crystal; space group; theory; remark; result; experiment
amorphous boron silicon calcium oxide (Si/(B+Si+Ca) = 0.32, Ca/(B+Si+Ca) = 0.31); -; r2SCAN+rVV10; a learned potential made the glass; "vL 5.76 km s⁻¹; transverse acoustic velocity 3.08 km s⁻¹"; -
Ni3Sn-type Mg₃Cd; -; vdW-DF3-opt2; -; "vL 4.35 km s⁻¹; transverse elastic wave velocity 2.35 km s⁻¹; Debye temperature (ΘD) 282 K"; Debye temperature 290 K
V₂CAs; #194; revPBE+D3; -; "vL 7.72 km s⁻¹; transverse elastic wave velocity 4.47 km s⁻¹; Debye temperature (ΘD) 652 K"; Debye temperature 444 K (211 MAX phase, calorimetric)
CaO; -; rVV10; -; "vL 8.08 km s⁻¹; transverse elastic wave velocity 4.86 km s⁻¹; Debye temperature (ΘD) 664 K"; longitudinal speed of sound 8.211 km/s (rock salt, single crystal, 298 K, Hill average from single-crystal constants, ultrasonic pulse), transverse speed of sound 4.93 km/s (rock salt, polycrystal), Debye temperature 674.9 K (rock salt, 298 K, from elastic constants, Hill average, pulse ultrasonics)
L12 ZrRh₃; -; SCAN; -; "vL 6.09 km s⁻¹; transverse elastic wave velocity 3.41 km s⁻¹; Debye temperature (ΘD) 455 K"; Debye temperature 436 K (calorimetric)
rhombohedral Bi; R-3m; DFT (r2SCAN); -; "vL 2.24 km s⁻¹; transverse elastic wave velocity 1.21 km s⁻¹; Debye temperature (ΘD) 114 K"; longitudinal speed of sound 2.18 km/s (plate (bulk) velocity), transverse speed of sound 1.1 km/s (293 K, isotropic solid), Debye temperature 120 K (compiled low-temperature limit)
amorphous AlBON (31.7 at.% Al, 12.3 at.% B, 35.8 at.% O and 20.1 at.% N); -; r2SCAN+rVV10; a learned potential made the glass; "vL 8.43 km s⁻¹; transverse acoustic velocity 4.65 km s⁻¹"; -
Ir; -; RPBE; -; "vL 5.33 km s⁻¹; transverse elastic wave velocity 3.13 km s⁻¹; Debye temperature (ΘD) 421 K"; longitudinal speed of sound 5380 m/s (fcc, 293 K), transverse speed of sound 3042 m/s, or 3.042 km/s (polycrystal, 293 K), Debye temperature 425 K (fcc, 0 K)
amorphous Si33Al28Mg23B16 oxynitride with 47% N; -; r2SCAN+rVV10; a learned potential made the glass; "vL 8.33 km s⁻¹; transverse acoustic velocity 4.69 km s⁻¹"; -